First-principles data

V2O5 (space group Pbam), +1.5% shear strain between [010] and [001]; PBEsol (remark: doubtful: it relaxed to a cell whose proportions differ from the given one's by over 8%); theoretical smallest direct gap 1.184 eV [observed: unstrained V2O5 (Pmmn): smallest direct gap = 2.3 eV (powder, diffuse reflectance)]
LaV2Si2C (space group P4/mmm, No. 123), at the lattice parameters of LaW2Si2C; vdW-DF-cx; theoretical band gap 0.00 eV
BaAuCd3 (space group I4mm, No. 107); r2SCAN; volume 27.1 Å³/atom
Ba2BiInSe5 (space group Cmc2_1, No. 36); r2SCAN+rVV10; mean phonon frequency (Ba) 84 cm-1; mean phonon frequency (Bi) 78 cm-1; mean phonon frequency (In) 122 cm-1; mean phonon frequency (Se) 124 cm-1